Calculated properties

r2SCAN shifted to the HSE06 gap run on NaAmO2(CO3) in P63/mmc, #194 finished: calculated onset above band gap = 0.32 eV, onset of direct absorption at 10 per μm = 2.63 eV, direct absorption at 589 nm = 0.00 per μm, efficiency of an ideal solar cell 0.5 μm thick by direct absorption = 9.9 %
r2SCAN meta-GGA run on Ba3Rh7B2 in R-3m, #166 finished: reflectance (450 nm) = 45 %, reflectance (550 nm) = 51 %, reflectance (633 nm) = 56 %, reflectance (650 nm) = 56 %
r2SCAN+rVV10 run on film of Os (0001) on PbWO4 (001) (remark: this method failed a lab check: a work of adhesion's change between two substrates) finished: work of separation = 1.07 J/m², work of adhesion (at most twice the metal's surface energy) = 1.07 J/m², contact angle = 135 degrees
r2SCAN meta-GGA run on SrCa3Zn4 in P4/mmm, #123 finished: plasma frequency = 5.30 eV, rms Fermi velocity = 6.54 ×10⁵ m/s, resistivity times mean free path = 12.2 ×10⁻¹⁶ Ω m², lowest plasma frequency = 5.15 eV, highest plasma frequency = 5.38 eV, resistivity times mean free path along best axis = 12.2 ×10⁻¹⁶ Ω m²
r2SCAN meta-GGA run on Cu2Al3 in P-3m1 finished: plasma frequency = 6.21 eV, rms Fermi velocity = 10.6 ×10⁵ m/s, resistivity times mean free path = 14.0 ×10⁻¹⁶ Ω m², lowest plasma frequency = 5.78 eV, highest plasma frequency = 6.41 eV, resistivity times mean free path along best axis = 13.4 ×10⁻¹⁶ Ω m²
r2SCAN meta-GGA run on Ca8GaSn2 in C2/m finished: states at the Fermi level per eV per atom of its element (Ca 3d) = 0.39, states at the Fermi level per eV per atom of its element (Ga 4s) = 0.026, states at the Fermi level per eV per atom of its element (Ga 4p) = 0.24, states at the Fermi level per eV per atom of its element (Sn 5s) = 0.014, states at the Fermi level per eV per atom of its element (Sn 5p) = 0.13
r2SCAN meta-GGA run on YFe6Sn6 in Immm, #71 finished: states at the Fermi level = 0.38 per eV per atom
r2SCAN meta-GGA run on AgIrF5 in C2/c finished: mean on site force constant (Ag) = 53 N/m, mean on site force constant (Ir) = 765 N/m, mean on site force constant (F) = 153 N/m
HSE06 with spin–orbit coupling run on hexagonal-diamond germanium, electron carriers finished: Seebeck coefficient at 600 K (doping 1e+18 per cm³) = -332 μV/K, Seebeck coefficient at 600 K (doping 1e+19 per cm³) = -212 μV/K, Seebeck coefficient at 600 K (doping 1e+20 per cm³) = -153 μV/K, Seebeck coefficient at 600 K (doping 1e+21 per cm³) = -79 μV/K
r2SCAN meta-GGA run on CrV3Se6 in P-1, at 600 K finished: frequency below which heat is carried (50%) = 49 cm-1, frequency below which heat is carried (90%) = 138 cm-1
r2SCAN+rVV10 run on Pd5Ge in C2/m finished: density = 11.36 g/cm³, energy above competing phases = -17 meV/atom, cohesive energy = 4.70 eV/atom, states at Fermi level = 0.48 per eV per atom
r2SCAN with HSE06 band edges run on BaPd2S4 in P21/m, #11, palladium-site vacancy (VPd), crystallographic site 2e, x/a = 0.52, y/b = 0.25, z/c = 0.01 (remark: further charges may be stable) finished: unpaired electrons (charge +2) = 0.00, unpaired electrons (charge +1) = 1, unpaired electrons (charge -1) = 1, unpaired electrons (charge -2) = 0.00
r2SCAN+rVV10 run on Ti2Ag in I4/mmm, #139 (remark: doubtful: it includes the strain energy of another functional's geometry) finished: energy of formation = -0.1 eV per atom [experimental value: formation enthalpy = -6.901 kJ/mol (powder, direct synthesis calorimetry)]
r2SCAN meta-GGA run on Zr2FeAl3 in P63/mmc (remark: not the ground state) finished: density of states within about 0.4 eV of the Fermi level = 0.721 states/eV per atom, spin polarisation near the Fermi level = 2.46 %
r2SCAN meta-GGA run on Ba2Rh3PdSb4 in P-4m2, #115 finished: mean Bader charge (Ba) = 1.27 e, mean Bader charge (Rh) = -0.71 e, mean Bader charge (Pd) = -0.51 e, mean Bader charge (Sb) = 0.02 e
DFT (PBEsol) run on Cr3Fe3Ir2N2 in Fmmm (remark: doubtful) finished: volume = 11 Å³ per atom
r2SCAN meta-GGA run on Gd6CrSi2S14 in P1, #1 finished: calculated least direct gap = 0.59 eV
r2SCAN meta-GGA run on SrCaCu10 in Pmmm finished: permittivity at 633 nm (ε1) = -8.4, permittivity at 633 nm (ε2) = 9.5
r2SCAN with the gap of HSE06, with independent particles run on ZnBeS2 in R3m, #160 finished: highest principal refractive index at 1550 nm = 2.29
DFT (PBEsol) run on L12 Ni3In, beryllium at the nickel position (BeNi), 1 out of 24 finished: density of states within about 0.4 eV of the Fermi level = 1.144 states/eV per atom, spin polarisation near the Fermi level = -16.24 %, net spin moment of the cell = 3.134 μB, largest spin moment on one atom = 0.215 μB
r2SCAN+rVV10 run on CsErTa6Cl18 in P-31c, #163 (remark: 4f levels left out) finished: calculated least direct gap = 1.39 eV, calculated band gap with spin-orbit coupling = 1.27 eV, calculated least direct gap with spin-orbit coupling = 1.27 eV
r2SCAN+rVV10 shifted to the HSE06 gap run on Mo2SBr2 in Cmcm finished: refractive index at long wavelengths = 3.04, electronic permittivity = 9.26, refractive index at 589 nm = 3.50, birefringence at long wavelengths = 0.432, birefringence at 589 nm = 0.855, onset of direct absorption at 1 per μm = 1.79 eV
optPBE-vdW run on Au2SnBi in Pmmn, #59 (remark: doubtful) finished: density of states within about 0.4 eV of the Fermi level = 0.386 states/eV per atom
r2SCAN+U run on beta-BaV2(P2O7)2(01-1), O (out of VO) termination above V (out of VO) and O finished: tensile surface stress averaged over directions = 0.7 N/m
r2SCAN+U run on Ca2MnNb2O8 in C2/c, #15 finished: bulk modulus = 117 GPa
r2SCAN with spin–orbit coupling run on W3MoTe6Se2 in P-6m2 finished: conduction spin splitting = 17 meV
r2SCAN meta-GGA run on Pt2Zn3 in Fdd2, #43 finished: reflectance (450 nm) = 45 %, reflectance (550 nm) = 51 %, reflectance (633 nm) = 57 %, reflectance (650 nm) = 57 %
r2SCAN meta-GGA run on Mg2HfZn6 in Immm, #71 finished: states at Fermi level with spin-orbit coupling = 0.33 per eV per atom, cohesive energy with spin-orbit coupling = 2.13 eV/atom
Boltzmann equation in r2SCAN run on MnIrBr6 in R-3, temperature: 300 finished: mean width of the phonons, as a share of their frequency, in r2SCAN at 300 K = 3.1 %, share of the lattice thermal conductivity that is tunnelling between modes at 300 K by the Boltzmann equation in r2SCAN = 9.00 %
r2SCAN+U run on Na6MnO4 in P63mc, #186 finished: highest phonon frequency = 550 cm-1, highest longitudinal phonon frequency at gamma = 546 cm-1, mean phonon frequency = 241 cm-1, Debye temperature of the mean phonon frequency = 463 K, widest phonon gap = 49 cm-1, zero point energy = 44.9 meV/atom
r2SCAN meta-GGA run on amorphous HfSiO4, Mo on Si's site, mean over sites (remark: the same calculation in HSE06 failed its lab check; a learned potential made the glass) finished: transition level above valence band (+2/+1) = 1.47 eV, transition level above valence band (+1/0) = 2.42 eV, transition level above valence band (0/-1) = 3.36 eV
r2SCAN meta-GGA run on Ti4Co2Pt3 in P-3m1, #164 finished: reflectance (450 nm) = 54 %, reflectance (550 nm) = 52 %, reflectance (633 nm) = 52 %, reflectance (650 nm) = 51 %